formula & symmetry & theory & maximum fraction of atoms other than O and H dissolved or released as gas at pH 0 between 1.23 and 1.8 V [%] & volume ratio of oxygen-containing solid products to the parent phase at its least stable potential between 1.23 and 1.8 V at pH 0 & max. ΔG_pbx (pH 0, 1.23 to 1.8 V) [eV per atom] \\
\hline
MnTaO4 & P-1 & a Pourbaix diagram (r2SCAN+U, with tabulated energies of ions and oxides) & 50 & 0.6 & 0.24 \\
Co2TaWO8 & P2 & a Pourbaix diagram (r2SCAN+U, with tabulated energies of ions and oxides) & 50 & 0.7 & 0.16 \\